First-principles data

Calculations on Ni₂PtO₄ (No. 17) with r2SCAN+U yield a K0 of 178 GPa.
In experiments on LaCuW2O8 (P-1), the volume is 13.50 Å³/atom (diffraction). Calculations on LaCuW₂O₈ (No. 2) with DFT (r2SCAN) yield a V/N of 13.6 Å^3/atom.
Calculations on ScNiSi (No. 189) with DFT (LDA) (remark: doubtful: it includes the strain energy of another functional's geometry) yield a formation energy from the elements of -0.84 eV per atom.
Experiment gives CuInS2 (chalcopyrite, I-42d) a Debye temperature of 273 K (low-temperature limit, T to 0 K). Calculations on CuInS₂ (No. 160) with DFT-PBEsol yield an elastic-constant Debye temperature TD of 263.4 K.